{"formula": "hcp lanthanum", "lab value": "La (double hcp, P63/mmc): linear thermal expansion coefficient 5.2 10⁻⁶/K (polycrystal, 293 K)", "xc": "GGA-PBEsol", "remark": "doubtful", "average linear CTE at 300 K [10⁻⁶/K]": -7.363, "overall Grueneisen parameter (T = 300 K)": -0.471}
{"formula": "rock-salt PbSe", "sg": "Fm-3m", "case": "at 8 GPa", "lab value": "PbSe (Fm-3m) at ambient pressure: Grüneisen parameter 2 (powder, 298 K, thermodynamic); PbSe (cubic, Fm-3m) at ambient pressure: linear thermal expansion coefficient 19.4 10⁻⁶/K (300 K)", "xc": "GGA-PBEsol", "remark": "doubtful", "average linear CTE at 300 K [10⁻⁶/K]": 8.462, "overall Grueneisen parameter (T = 300 K)": 1.390}
{"formula": "beta-mercuric sulfide", "sg": "F-43m", "lab value": "linear thermal expansion coefficient 7.7 10⁻⁶/K (zincblende, 300 K)", "xc": "GGA-PBEsol", "remark": "doubtful", "average linear CTE at 300 K [10⁻⁶/K]": 2.842}
{"formula": "monoclinic Cd2TeSe", "sg": "Cm", "xc": "GGA-PBEsol", "remark": "doubtful", "average linear CTE at 300 K [10⁻⁶/K]": 3.419}